{"formula": "Mn4FeCo10Si5", "sg": "R-3m", "xc": "r²SCAN", "distance to the convex hull [meV/atom]": 0.0, "energy of cohesion [eV/atom]": 4.89, "density of states at the Fermi energy [per eV per atom]": 0.24, "unenhanced Sommerfeld coefficient γ [mJ/(mol K²)]": 11.2, "mass per unit volume [g/cm³]": 7.66}
{"formula": "TiNb3W3Al", "sg": "R3", "case": "-0.75% uniaxial strain along [11-20]", "xc": "PBEsol+DMFT", "Sommerfeld parameter γ [mJ/(mol K²)]": 8.928}
{"formula": "Ba3FeTiN4", "sg": "C2/m", "xc": "PET-OMat, harmonic, at constant volume, on a structure that the potential relaxed and DFT didn't", "MLIP harmonic CV(298 K) [J/(mol K)]": 188.1}
{"formula": "amorphous Hf87Ta13 oxide", "xc": "r2SCAN+rVV10", "remark": "a learned potential made the glass", "vibrational entropy at 300 K [k_B per atom]": 2.45, "zero-point energy (ZPE) [meV/atom]": 68.2}
{"formula": "La3Pd2Ga2", "sg": "Pbcm", "xc": "r²SCAN", "distance to the convex hull [meV/atom]": 19, "energy of cohesion [eV/atom]": 4.48, "density of states at the Fermi energy [per eV per atom]": 0.58, "unenhanced Sommerfeld coefficient γ [mJ/(mol K²)]": 9.66, "mass per unit volume [g/cm³]": 7.56}
{"formula": "ZrTi2Te6", "sg": "P-31m", "xc": "PBEsol+DMFT", "Sommerfeld parameter γ [mJ/(mol K²)]": 10.170}
{"formula": "CrMnGa", "sg": "I4mm", "xc": "r²SCAN", "distance to the convex hull [meV/atom]": 45, "energy of cohesion [eV/atom]": 3.30, "density of states at the Fermi energy [per eV per atom]": 0.55, "unenhanced Sommerfeld coefficient γ [mJ/(mol K²)]": 3.87, "mass per unit volume [g/cm³]": 6.85}
{"formula": "RbSm2Ag3Se5", "sg": "Cmcm", "xc": "r2SCAN+rVV10", "Cv(50 K) [J/(mol K)]": 136, "Cv(100 K) [J/(mol K)]": 220, "Cv(200 K) [J/(mol K)]": 258, "Cv(298 K) [J/(mol K)]": 267, "Cv(600 K) [J/(mol K)]": 273, "Cv(1000 K) [J/(mol K)]": 274}
{"formula": "Nb2CuCS2", "sg": "P3m1", "case": "-1% biaxial strain in the (11-20) plane", "xc": "PBEsol+DMFT", "Sommerfeld parameter γ [mJ/(mol K²)]": 4.374}
{"formula": "CrGe2", "sg": "Pnma", "xc": "PBEsol+DMFT", "Sommerfeld parameter γ [mJ/(mol K²)]": 2.118}
{"formula": "Ni3VTe2Se2", "sg": "Cmm2", "xc": "r²SCAN", "distance to the convex hull [meV/atom]": 74, "energy of cohesion [eV/atom]": 3.92, "density of states at the Fermi energy [per eV per atom]": 0.52, "unenhanced Sommerfeld coefficient γ [mJ/(mol K²)]": 9.92, "mass per unit volume [g/cm³]": 6.15, "formation energy E_f calculated with spin–orbit coupling (SOC) [eV/atom]": -0.385}
{"formula": "Mg3RhGa2", "sg": "Immm", "xc": "PBEsol+DMFT", "Sommerfeld parameter γ [mJ/(mol K²)]": 6.330}
{"formula": "Sr4H2O3", "sg": "R-3m", "xc": "r2SCAN, harmonic", "r2SCAN first phonon gap ω_top/ω_bottom (no gap = 1)": 1.43, "r2SCAN ZPE [meV/atom]": 66.1, "vibrational entropy S_vib at 298 K (r2SCAN) [J/(mol K)]": 214.2}
{"formula": "RbCl (rubidium chloride)", "sg": "P63/mmc", "xc": "r²SCAN", "lowest zone-center optical phonon frequency (negative if imaginary) [cm^-1]": 65.40, "average linear thermal expansion coefficient at 300 K [×10⁻⁶ K⁻¹]": 35.27, "in-plane (⊥ c) coefficient of linear thermal expansion at 300 K [×10⁻⁶ K⁻¹]": 35.52, "linear expansion coefficient α∥c at 300 K [×10⁻⁶ K⁻¹]": 34.76, "average Grüneisen parameter at 300 K": 1.520, "heat capacity at constant pressure (300 K) [J/(mol K)]": 51.30, "experiment": "RbCl (Fm-3m): linear thermal expansion coefficient = 36 10⁻⁶/K (300 K), linear thermal expansion coefficient = 35.9 10⁻⁶/K (298 K), heat capacity = 51.2 J/(mol K) (298 K); RbCl (NaCl structure, Fm-3m): Grüneisen parameter = 0 (thermodynamic, low temperature); RbCl (rocksalt, Fm-3m): linear thermal expansion coefficient = 35.5 10⁻⁶/K (293 K)"}
{"formula": "La2Ag5Zn3", "sg": "Ibam", "xc": "r²SCAN", "distance to the convex hull [meV/atom]": 47, "energy of cohesion [eV/atom]": 2.91, "density of states at the Fermi energy [per eV per atom]": 0.51, "unenhanced Sommerfeld coefficient γ [mJ/(mol K²)]": 12.1, "mass per unit volume [g/cm³]": 8.05}
{"formula": "Sc2Nb4Si3C3", "sg": "C2/c", "xc": "r²SCAN", "distance to the convex hull [meV/atom]": 111, "energy of cohesion [eV/atom]": 6.55, "density of states at the Fermi energy [per eV per atom]": 0.35, "unenhanced Sommerfeld coefficient γ [mJ/(mol K²)]": 10.0, "mass per unit volume [g/cm³]": 5.58}